HSEsol gives SmAlO3 (Pnma) a bulk modulus B of 208 GPa. Measurements on it find a bulk modulus of 198 GPa (orthorhombic perovskite, Brillouin scattering).
MACE-MPA-0 (machine-learned potential) predicts that CdPtSi (Pnma) (remark: doubtful: it relaxed to a cell whose proportions differ from the given one's by over 8%) has a bulk modulus B of 119 GPa.
DFT-PBEsol gives Sc2NbSbO8 (Cmmm) a bulk modulus B of 193 GPa.
DFT-PBEsol gives HfTi2Nb3 (C2/m) a bulk modulus B of 136 GPa.
DFT (r2SCAN) predicts that orthorhombic dysprosium hafnium sulfide (Dy$_{2}$HfS$_{5}$) (Pnma) has a bulk modulus B of 94 GPa.
DFT (r2SCAN) predicts that monoclinic Mg$_{2}$AgAl$_{2}$ intermetallic (C2/m) has a bulk modulus B of 64 GPa.
r2SCAN+rVV10 predicts that monoclinic InTeSe (P2$_{1}$/c) has a bulk modulus B of 20 GPa.
DFT (r2SCAN) predicts that ZnBeSe2 (P-4m2) has a bulk modulus B of 72 GPa.
DFT (r2SCAN) gives orthorhombic Tm$_{3}$Rh$_{3}$Ga$_{8}$ intermetallic (Immm) a bulk modulus B of 108 GPa.
DFT (r2SCAN) predicts that marcasite-type RuTe$_{2}$ (Pnnm) has a bulk modulus B of 115 GPa.
DFT (r2SCAN) predicts that monoclinic magnesium gallium oxide (MgGa$_{2}$O$_{4}$) (P2$_{1}$/c) has a bulk modulus B of 93 GPa. Measurements on MgGa2O4 (spinel, Fd-3m) find a bulk modulus of 192 GPa (single crystal, 298 K, calculated from measured stiffnesses).
PET-MAD-S 1.6 (machine-learned potential) predicts that rhombohedral ordered In$_{0.4}$Ga$_{0.4}$Al$_{0.2}$P (R3m) has a bulk modulus B of 72 GPa.